Computed values

We ran r²SCAN+U on Rb2KCrO4 in P-1 and found that its mean atomic volume is 19 Å³/atom.

We ran HSE06 on Pd$_{2}$K$_{2}$CsH$_{3}$ in No. 139 and found that its theoretical energy gap is 1.7 eV.

We ran r²SCAN on CdLi$_{5}$ in No. 189 and found that its theoretical energy gap is 0.0 eV.

When Cs2SiBr6 in Fm-3m is calculated with HSE06, the theoretical E$_{g}$ (direct) is 2.71 eV.

We ran r²SCAN+rVV10 on Se$_{3}$I$_{2}$Br$_{2}$ in No. 12 and found that its mean atomic volume is 35 Å³/atom.

When WSi in No. 198 is calculated with PBEsol, the line resistivity at 8 nm linewidth and 300 K (square cross-section) is 75.1 μΩ cm.

When elemental gallium in No. 64 is calculated with SCAN, the theoretical energy gap is 0.0 eV. Experimentally, it has a band gap of 0 eV (a metal, no gap).

We ran r²SCAN+U on RuCo$_{6}$Li$_{13}$O$_{20}$ in No. 3 and found that its total magnetic moment per atom is 0.1 Bohr magnetons per atom.

We ran r²SCAN+rVV10 on double perovskite ZnSr$_{2}$TeO$_{6}$ in No. 87 and found that its effective hole mass m$_{h}$* along the direction of largest mass is 2.48 m0, its splitting between the top two valence bands at the VBM is 0.26 eV, its smallest direct gap between the first and second conduction bands near the band edge is 3.62 eV, its minimum splitting between the top two valence bands near the VBM is 0.00 eV, its splitting between the spin-up and spin-down conduction band minima is 0.00 eV and its absolute VBM offset between spin channels is 0.00 eV.

When Mn$_{7}$O$_{6}$Br$_{2}$ in No. 115 is calculated with r²SCAN+U, the theoretical energy gap is 0.9 eV.

When zinc monoxide in No. 216 is calculated with WC, the electron band mass is 0.12 m0. When ZnO (P63mc) is measured, the electron mass is 0.28 m_e (density-of-states).

When MoW$_{2}$O$_{9}$ in No. 164 (under uniaxial strain of +3% in the [0001] direction) is calculated with HSE06@PBE, the theoretical energy gap is 1.9 eV.

We ran PBE on hexagonal close-packed lutecium and found that its mean atomic volume is 29 Å³/atom. Measurements on Lu (P63/mmc) find a volume of 29.50 Å³/atom (diffraction).

When B$_{4}$PN$_{3}$ in No. 215 is calculated with PBE, the formation energy per atom is -0.5 eV atom⁻¹.

When palladium monosilicide in No. 198 is calculated with PBE, the mean atomic volume is 15 Å³/atom. As measured, PdSi (Pnma) has a volume of 14.65 Å³/atom (diffraction).

When RuVSi in No. 216 is calculated with LDA, the electronic density of states near the Fermi level (within about 0.2 eV) is 1.532 states/eV per atom and the Fermi velocity averaged over the Fermi surface is 2.354 10⁵ m/s.

We ran r²SCAN+rVV10 on KInTe2 in I4/mcm and found that its effective hole mass m$_{h}$* along the direction of largest mass is 1.23 m0, its splitting between the top two valence bands at the VBM is 0.39 eV, its smallest vertical gap to the next band up among states near the conduction band edge is 1.93 eV and its minimum splitting between the top two valence bands near the VBM is 0.09 eV.

We ran r²SCAN, from the optical spectrum on delta-MoN in P63mc and found that its intraband plasma frequency is 3.41 eV.

We ran r²SCAN on TiHfB$_{4}$ in No. 191 and found that its phonon-limited resistivity at 300 K along the most conductive direction (r2SCAN) is 5.41 μΩ cm, its ratio of the largest to the smallest principal resistivity calculated with r2SCAN is 1.46, its ρ$_{ph}$(77 K) from Ziman's formula with r2SCAN is 0.31 μΩ cm, its r2SCAN relative temperature coefficient of the electron-phonon resistivity, d(ln ρ)/dT, at 300 K is 0.527 % per K, its electron transport lifetime τ$_{tr}$ at 300 K (Drude model, r2SCAN) is 47.0 fs and its unscreened plasma frequency ω$_{p}$ from the r²SCAN functional is 4.15 eV.

When Ru$_{3}$Sm$_{2}$Na$_{3}$O$_{12}$ in No. 2 is calculated with HSE06 (remark: 4f moments left out), the maximum magnetic moment on an individual atom is 1.57 μ_B, the magnetic polarization J is 0.15 T and the magnetic energy difference ΔE = E$_{other}$ − E$_{FM}$ (lowest-energy other order) is -1 meV per magnetic atom.

We ran LDA on rock-salt NaCl in Fm-3m (+0.75% biaxial strain in the (001) plane) and found that its mean atomic volume is 21 Å³/atom. Experimentally, unstrained NaCl (Fm-3m) has a volume of 21.99 Å³/atom (293 K, diffraction).

We ran r²SCAN on CuW2N3 in P63/mmc and found that its total magnetic moment per atom is 0.0 Bohr magnetons per atom.

When Bi$_{2}$Ir in No. 58 is calculated with r²SCAN, the density is 13.30 g/cm^3, the signed distance to the hull of all other phases (positive above) is 22 meV atom⁻¹, the atomization energy per atom is 3.93 eV atom⁻¹ and the N(E$_{F}$) is 0.39 per eV per atom.

We ran r²SCAN on barium pyroarsenate in No. 5 and found that its density is 4.41 g/cm^3, its signed distance to the hull of all other phases (positive above) is 77 meV atom⁻¹ and its atomization energy per atom is 4.90 eV atom⁻¹.